ScSbTe3 (space group P3m1); HSE06+D3; ΔHf -0.76 eV atom⁻¹
K8SnSb4 (space group Fd-3m); r2SCAN+rVV10; ΔHf -0.58 eV atom⁻¹
Tl3MgCl5 (space group I4/mcm); r2SCAN+rVV10; ΔHf -1.53 eV atom⁻¹
HfS2Se2Sn (space group Cm); r2SCAN+D3(BJ); ΔHf -1.06 eV atom⁻¹
TaMoAu2 (space group Pmmm); HSE06 (remark: doubtful: it includes the strain energy of another functional's geometry); ΔHf 0.16 eV atom⁻¹
Ti2PdAl3 (space group R-3m); HSE06; ΔHf -0.66 eV atom⁻¹
Fr2I6Mn (space group Fm-3m); PBEsol; ΔHf -1.05 eV atom⁻¹
BiSeI (bismuth selenoiodide) (space group P21/m); optPBE-vdW; ΔHf -0.60 eV atom⁻¹; vs expt.: BiSeI (Pnma): formation enthalpy = -102.4 kJ/mol (powder, 298 K, EMF with an ionic-liquid electrolyte)
ordered Al2Sn0.5Si0.5Te (space group I-4); mBEEF; ΔHf -0.20 eV atom⁻¹
N4Ti2Zr (space group Cmcm); HSE06; ΔHf -1.61 eV atom⁻¹
FeSi-type RuSi (space group P213); HSE06; ΔHf -0.86 eV atom⁻¹; vs expt.: RuSi (phase not stated): formation enthalpy = -67 kJ/mol, or -0.347 eV/atom (298 K)
Br5FRb2Tc (space group I4mm); r2SCAN+rVV10; ΔHf -1.54 eV atom⁻¹
La4Cu4O9 (space group Pm); r2SCAN+U; ΔHf -2.47 eV atom⁻¹
NiPt5Zn4 (space group P4/mmm); BEEF-vdW; ΔHf -0.42 eV atom⁻¹
Ba3Ti2SnO9 (space group P-3m1); HSE06 (remark: doubtful: it includes the strain energy of another functional's geometry); ΔHf -2.95 eV atom⁻¹
Na2SrGeS4 (space group R3c); revPBE+D3; ΔHf -1.31 eV atom⁻¹
CdLi2S8Sn3 (space group R-3m), without spin polarization; r²SCAN; ΔHf -0.78 eV atom⁻¹
ordered Cd0.25Hg0.5Zn0.25S (space group Cm); HSE06; ΔHf -0.55 eV atom⁻¹
CsFS2Th (space group P21/m); r2SCAN+rVV10; ΔHf -2.63 eV atom⁻¹
BaGa (space group R-3m); r2SCAN+rVV10; ΔHf -0.48 eV atom⁻¹
Mo3S8V (space group Imm2); PET-OMAD-S (machine-learned potential) (remark: doubtful: it includes the strain energy of another functional's geometry); ΔHf -0.98 eV atom⁻¹
Br5ClPb2Zn (space group Cm); PET-OMat-S (machine-learned potential); ΔHf -1.07 eV atom⁻¹
Cd5MgS4SeTe (space group Cm); r²SCAN; ΔHf -0.87 eV atom⁻¹
AlNi3Pd3Ta (space group Fmm2); PET-OMat-S (machine-learned potential); ΔHf -0.47 eV atom⁻¹